{"formula": "Ti₂Ge", "sg": "I4/mcm", "xc": "PET-OMat-S (machine-learned potential)", "formation energy [eV/atom]": -0.56}
{"formula": "YRh5In4", "sg": "P4/mmm", "xc": "r²SCAN", "absorption of a small sphere in water (400 to 700 nm) [μm²/μm³]": 19, "absorption of a small sphere in water (700 to 1350 nm) [μm²/μm³]": 6.9}
{"formula": "MgP₂", "sg": "P4₁2₁2", "case": "pH: 7", "xc": "a Pourbaix diagram (r2SCAN, with tabulated energies of ions and oxides)", "driving force to decompose in water at pH 7 and 1.23 V [eV per atom]": 7.59, "share of its atoms other than O and H that dissolve or leave as gas at pH 7 and 1.23 V [%]": 100, "volume of the solids with oxygen that it turns into at pH 7 and 1.23 V, over its own": 0.0}
{"formula": "SnGaZn₂Rh₄", "sg": "P4/mmm", "xc": "r²SCAN", "mean Bader charge (Rh) [e]": -0.62, "mean Bader charge (Zn) [e]": 0.52, "mean Bader charge (Ga) [e]": 0.63, "mean Bader charge (Sn) [e]": 0.81}
{"formula": "CdSe₁₋ₓTeₓ (x = 0.25)", "sg": "P6₃mc", "case": "random-alloy phase", "xc": "HSE06", "calculated band gap [eV]": 1.45}
{"formula": "CuK₅Sb₂", "sg": "R3̄m", "case": "electrons as charge carriers", "xc": "r2SCAN + spin-orbit coupling", "Seebeck coefficient at 300 K (doping 1e+18 per cm³) [μV/K]": -306, "Seebeck coefficient at 300 K (doping 1e+19 per cm³) [μV/K]": -133, "Seebeck coefficient at 300 K (doping 1e+20 per cm³) [μV/K]": -91, "Seebeck coefficient at 300 K (doping 1e+21 per cm³) [μV/K]": -49}
{"formula": "Sr3Ti2VN6", "sg": "P4/nmm", "case": "double counting: following, bands: r2scan, kelvin: 600", "xc": "r2SCAN+DMFT at 600 K, paramagnetic", "paramagnet's gap by DMFT [eV]": 0.0, "paramagnet's largest lasting local moment along one axis by DMFT [μB]": 0.85, "largest instantaneous local moment along one axis by DMFT [μB]": 1.68}
{"formula": "In₄Se₃S", "sg": "R3m", "xc": "r2SCAN+D3(BJ)-ATM", "volume [Å³/atom]": 28.9}